the RPA on the volume (on r2SCAN's orbitals) gives fluorite-type AuGa2 a volume by the RPA of 18.64 Å³ per atom. In experiments on it, the volume is 18.57 Å³/atom (diffraction).
the RPA on the volume (on r2SCAN's orbitals) predicts that ZrTiCo (space group Imma) has a volume by the RPA of 16.32 Å³ per atom.